Calculated properties

crystal & space group & system & functional & remark & result & lab value \\
\hline
In4Rh4La & #129 & - & DFT-r2SCAN & - & E_form -0.6 eV atom⁻¹ & - \\
La6BiO13Se4H & #1 & - & DFT-r2SCAN & - & E_form -2.6 eV atom⁻¹ & - \\
GaZnSc & #62 & - & DFT-r2SCAN & - & density ρ 5.76 g/cc; E_compound − E_competing phases 37 meV per atom; cohesive energy (E_coh) 3.36 eV atom⁻¹; N(EF) 0.41 per eV per atom & - \\
Lu2NO2Cl5 & #1 & - & rev-vdW-DF2 & - & E_form -1.9 eV atom⁻¹ & - \\
Hf5C2N3 & #166 & - & PET-OMAD-S (machine-learned potential) & - & minimum optical phonon frequency ω_min at the Γ point (imaginary modes negative) 78.34 1/cm & - \\
CdSrGe & #187 & - & DFT-PBEsol & - & minimum optical phonon frequency ω_min at the Γ point (imaginary modes negative) 47.87 1/cm; basal-plane ρe-ph at 300 K 78.90 μΩ·cm; ρph(300 K) along c 95.63 μΩ·cm; electron-phonon interaction constant lambda 0.573; electron mean free path at 300 K 3.528 nm & - \\
Na2GeN2 & #72 & - & HSEsol & - & theoretical minimum direct band gap 3.14 eV; density ρ 3.61 g/cc; E_compound − E_competing phases 15 meV per atom & - \\
Fe6Na7O13 & #148 & - & r2SCAN+U & the magnetic order is undecided & maximum on-site magnetic moment 3.86 Bohr magnetons; volume magnetization μ0M 0.44 T; energy of the lowest non-ferromagnetic order relative to the ferromagnetic state -37 meV per magnetic atom & - \\
GeTe & - & (11-20) film, about 13 Å thick, with Pb for the outermost Ge & DFT-r2SCAN & - & ionization potential 4.3 eV & - \\
B2NAs & #115 & under biaxial strain of +1% in the (100) plane & revTPSS & - & strain energy Es 2.820 meV per atom; mean in-plane stress σ∥ (positive = tensile) 4.902 GPa & - \\
RbO & P63/mmc & - & DFT-PBEsol & - & minimum optical phonon frequency ω_min at the Γ point (imaginary modes negative) 54.94 1/cm & - \\
rock-salt indium arsenide & #225 & - & DFT (LDA) & without LO-TO splitting & highest Γ-point phonon frequency 125 1/cm & InAs (zinc blende, F-43m): highest zone-centre phonon 218.7 cm⁻¹ (300 K, micro-Raman backscattering) \\
inverse spinel magnesium gallate & #74 & - & DFT-HSE06 & - & theoretical minimum direct band gap 4.55 eV & - \\
UFeSi2 & P21/m & species: ice, start: crystal & DFT-PBE & - & first-step mass uptake from ice 1.0 % & - \\
YTaO4 & I41/amd & - & DFT-PBE & - & mh* (harmonic average over directions) 4.666 m_0; shear modulus (VRH average) 38.97 GPa; VRH Young's modulus 106.0 GPa; C11 222.8 GPa; C12 67.33 GPa & YTaO4 (P2/c): Young's modulus 182 GPa (film, nanoindentation) \\
AgTeI & #91 & - & r2SCAN+rVV10 & - & density ρ 5.96 g/cc; E_compound − E_competing phases 33 meV per atom; cohesive energy (E_coh) 2.53 eV atom⁻¹ & - \\
W11Pr4Ra9O48 & #1 & treated as non-magnetic & DFT-r2SCAN & - & volume per atom 17 Å^3/atom & - \\
Mn2Cu3O3F3 & #1 & - & DFT-r2SCAN & - & maximum on-site magnetic moment 3.22 Bohr magnetons; volume magnetization μ0M 0.00 T; energy of the lowest non-ferromagnetic order relative to the ferromagnetic state -31 meV per magnetic atom & - \\
Zn2MgS3 & #119 & - & PBE+D4 & - & theoretical lowest direct band-gap energy E_dir 2.400 eV & - \\
VTi4Si3 & #140 & - & PBEsol, Reuss's bound at 300 K & - & Reuss lower bound on the bulk modulus at T = 300 K from GGA-PBEsol 158 GPa & - \\
rhombohedral LaOF & R-3m & - & DFT-PBEsol & - & C33 180.3 GPa; C44 56.48 GPa; ν (Hill average) 0.305; longitudinal sound velocity vl (polycrystalline) 5.563 km s⁻¹; transverse elastic wave velocity in the polycrystal 2.948 km s⁻¹; Debye characteristic temperature from elastic data 393.3 K & - \\
Cu2TaZr & #187 & - & r2SCAN+SOC & - & E_form 0.3 eV atom⁻¹ & - \\
iron(III) fluoride & #38 & - & r2SCAN+U & - & volume per atom 14 Å^3/atom & FeF3 (R-3c): volume 12.98 Å³/atom (diffraction) \\
K2HBr & #123 & - & PET-OMAD-S (machine-learned potential) & - & volume per atom 31 Å^3/atom & - \\